formula & space group & system & method & volume [Å3/atom] & experimental value \\
\hline
Ag3PO4 & R3c & - & r²SCAN & 13.7 & Ag3PO4 (P-43n): volume 13.68 Å³/atom (diffraction) \\
Fe₃CoN₄ & P4̄3m, No. 215 & (001)-plane biaxial strain: +1% & PET-OMat-S (machine-learned potential) & 9.5 & - \\
Zn₄SSePo₂ & I4̄2m, No. 121 & uniaxial [110] strain of +2% & r²SCAN & 26.2 & - \\
W2CoIr & P4/mmm & - & r²SCAN & 14.1 & - \\
CsKCaI4 & I4mm & - & r2SCAN+rVV10 & 48.0 & - \\
IrPd₃Al₄ & P4/mmm, No. 123 & - & r2SCAN+SOC & 14.0 & - \\
Si₄GeSn₃ & P2, No. 3 & uniaxial [001] strain of -1.2% & HSE12s & 25.3 & - \\
CuAuF5 & C2/c & - & r2SCAN+U+rVV10 & 13.0 & CuAuF5 (P-1): volume 13.74 Å³/atom (diffraction) \\
4H-SiC & P6₃mc, No. 186 & - & non-SCC DFTB (tight binding) & 10.5 & SiC (51-layer polytype, R3m): volume 10.34 Å³/atom (diffraction) \\
Sc₂Hf₂O₇ & Fd3̄m, No. 227 & - & SCAN+rVV10 & 11.8 & - \\
Mg5Se2Te3 & I-4m2 & - & r²SCAN & 30.6 & - \\
Li4HF3 & Pm-3m & -1.5% uniaxial strain along [111] & PBEsol & 8.0 & - \\
Cs₃Na₂Mn₂F₉ & I4/mmm, No. 139 & - & r2SCAN+U & 16.7 & - \\
Cr5B4 & Pnma & - & r²SCAN & 8.9 & - \\
Ti₁₃Ga₃B₂₀ & P3̄m1, No. 164 & - & r²SCAN & 9.9 & - \\
SrOBr & C2/m, No. 12 & - & HSE06+D3 & 25.2 & - \\